Computed values

NiPtAl2 (P4/mmm) by PET-OMAD-S (machine-learned potential) => V/N 13.1 Å^3/atom
GdFeCo3C (P6/mmm, #191) by PBE+U => V/N 12.3 Å^3/atom
CuAu-I Ga0.5Al0.5As by SCAN => V/N 22.8 Å^3/atom
fluorite-type PtSn2 (Fm-3m, #225), -3% uniaxial strain along [111] by r2SCAN => V/N 22.5 Å^3/atom; vs measured: unstrained PtSn2 (Fm-3m): volume = 22.19 Å³/atom (diffraction)